Simulation summary

H$_3$Li$_2$Na (Cmc2$_1$) / HSE06 / calculated E$_{gap}$: 4.98 eV
WMo (Imma), (001) surface, 4.4 Å film / r2SCAN / calculated E$_{gap}$: 0.00 eV
CaF2-type NiSi$_2$ / vdW-DF / calculated E$_{gap}$: 0.00 eV
CN$_3$RuV$_3$ (P3m1) / r²SCAN+rVV10 / calculated E$_{gap}$: 0.00 eV
BiAlCl6 (P21/c) / HSE06 / calculated E$_{gap}$: 4.90 eV
NiAs-type CuSn (P6$_3$/mmc) / PBE / calculated E$_{gap}$: 0.00 eV
SnS (P213) / HSE06 / calculated E$_{gap}$: 2.23 eV [expt.: SnS (orthorhombic layered, Pnma): band gap 1.15 eV (80 K, optical absorption)]
Ga$_7$Li$_7$Mg$_2$O$_{16}$ (Pc) / HSE06 / calculated E$_{gap}$: 5.07 eV
AsB$_2$N (P$\bar{4}$m2), (100) biaxial strain, ε = +1% / PBE+D3(BJ) / calculated E$_{gap}$: 0.00 eV
Cl$_2$F$_2$Sn (P2/c) / HSE06 / calculated E$_{gap}$: 3.86 eV
LiRuSi (P4/nmm) / r2SCAN / calculated E$_{gap}$: 0.00 eV
α-MoNa$_2$O$_4$ / HSE06 / calculated E$_{gap}$: 5.99 eV [expt.: optical gap 4.57 eV (absorption edge from [F(R)hv]^2 plot, UV-Vis diffuse reflectance)]